Simulation summary

Task: estimate the r²SCAN result for AuZrHf (I4mm).
Answer: resistivity times mean free path along worst axis 27.2 ×10⁻¹⁶ Ω m²

Task: estimate the r²SCAN result for TiVMn2 (Fm-3m).
Answer: bulk modulus 75 GPa

Task: estimate the r²SCAN+rVV10 shifted to the HSE06 gap result for U2Tl3RbS6 (C2/m).
Answer: refractive index at long wavelengths 2.45, electronic permittivity 5.99, refractive index at 589 nm 2.66, birefringence at long wavelengths 0.117, birefringence at 589 nm 0.140 and onset of direct absorption at 1 per μm 2.31 eV

Q: What does r²SCAN+rVV10 give for I4/mmm Ba2ZrS4(001) on P-31m InSiTe3(0001)?
A: The work of separation is 0.33 J/m², the shortest distance across is 3.52 Å and the interface dipole is -0.43 eV.

Q: What does rVV10 give for Sn2WS4Se2 (P-1) (C2/m-type ordering)?
A: The volume is 23.6 Å³ per atom.

Q: What does r²SCAN give for Sr2GdBiO6 (P21/c) (at 300 K)?
A: The lattice thermal conductivity is 3.2 W/(m K), the isotopically pure lattice thermal conductivity is 3.2 W/(m K), the lattice thermal conductivity in 100 nm grains is 2.3 W/(m K), the lattice thermal diffusivity is 1.4 mm²/s, the isochoric heat capacity is 2.31 MJ/(m³ K) and the heat capacity weighted anharmonic linewidth percent of frequency is 3.1.

Task: estimate the a dielectric-dependent hybrid with spin–orbit coupling result for a PbZr0.25Ti0.75O3/Ba0.5Ca0.5Hf0.75Ti0.25O3 heterostructure (substrate: PbZr0.25Ti0.75O3(001)) (remark: this method failed a lab check: barrier for electrons).
Answer: electron barrier from the first layer into the second 0.859 eV

Q: What does HSE06 give for AgY2Cd (P4/mmm) (using the MgY2Ag cell parameters)?
A: The lowest optical phonon at the zone centre (negative if imaginary) is 70.95 cm⁻¹.

Q: What does r²SCAN give for a self-trapped hole (STH) in GeAs2O4 (P2_1/c)?
A: The trapping energy is 0.59 eV, the level above valence band is 1.74 eV, the distortion energy is 1.15 eV and the hopping barrier is 0.22 eV.

Q: What does r²SCAN give for GaInMg2Sc2 (P-6m2)?
A: The interband ε2 (3 eV) is 15 and the interband ε2 (5 eV) is 6.9.

Q: What does r²SCAN+U give for AgMnP2O8 (C2/m)?
A: The mean spins with what they induce (Ag) is 1 μB and the mean spins with what they induce (Mn) is 3 μB.

Task: estimate the r²SCAN result for Al2Mg9Sr (I4_1/amd).
Answer: formation energy -0.06 eV per atom

Q: What does r²SCAN give for CsScSe2O6 (Pnma)?
A: The computed least direct gap is 4.79 eV.
In experiments on it, the optical gap is 5.2 eV (298 K, UV-vis diffuse reflectance).

Task: estimate the r²SCAN result for amorphous zirconium-titanium-aluminum (63 at.% Zr, 27 at.% Ti and 10 at.% Al) (remark: a learned potential made the glass).
Answer: density 5.79 g/cm³

Task: estimate the r²SCAN result for ScSrRbF6 (Imma).
Answer: field gradient Vzz (Rb) 2.62 ×10²¹ V/m², field gradient's asymmetry (Rb) 0.57, quadrupole coupling size (Rb) 8.47 MHz, highest NQR line (Rb) 4.46 MHz, field gradient Vzz (Sr) 8.93 ×10²¹ V/m² and field gradient's asymmetry (Sr) 0.92

Q: What does r²SCAN with HSE06 band edges give for a F-on-O substitution in scheelite-type WBaO4?
A: The zero phonon line (hole capture at charge 0) is 4.26 eV, the relaxation energy (hole capture at charge 0) is 1.53 eV, the mean phonon energy (hole capture at charge 0) is 53 meV, the lower bound on the Huang Rhys factor (hole capture at charge 0) is 28.7, the classical barrier to nonradiative capture (hole capture at charge 0) is 1.21 eV and the emission peak if radiative (hole capture at charge 0) is 2.73 eV.

Q: What does r²SCAN+U shifted to the HSE06 gap give for WRbCsF6 (P-31c)?
A: The computed onset above band gap is 4.04 eV, the onset of direct absorption at 10 per μm is 6.45 eV, the direct absorption at 589 nm is 0.00 per μm and the efficiency of an ideal solar cell 0.5 μm thick by direct absorption is 0.3 %.

Q: What does r²SCAN give for Mn2CaP2 (P-3m1) (ε_[0001] = +1.5%, uniaxial)?
A: The computed band gap is 0.00 eV.

Task: estimate the r²SCAN+U result for PtMnGeO6 (P-31c).
Answer: density 7.97 g/cm³

Q: What does HSE06 give for Ba2Au (Fm-3m) (remark: without LO-TO splitting)?
A: The highest zone-center phonon is 78 cm⁻¹.

Task: estimate the r²SCAN result for Ag3MgLa4 (Pmmm).
Answer: volume 28.6 Å³ per atom

Q: What does r²SCAN give for Y4(Te4O10)(SO4)4 (P-1)?
A: The gap slope with pressure is -128 meV/GPa, the computed gap slope with log volume is 2.67 eV, the computed least direct gap slope with log volume is 2.65 eV and the hydrostatic bulk modulus is 21.0 GPa.

Q: What does r²SCAN+U give for a (011)-oriented surface of Ga6Ni17O26 (P1) (remark: may be polar)?
A: The surface energy is 1.53 J/m².

Task: estimate the r²SCAN result for YbPtZn (Pnma).
Answer: unscreened plasma energy of free electrons 3.44 eV, least unscreened plasma energy over polarisations 3.04 eV, lowest plasmon 13.82 eV, plasmonic quality −ε1/ε2 at 633 nm 0.37, sunlight absorbed by an opaque piece 38 % and daylight through a 10 nm film 28 %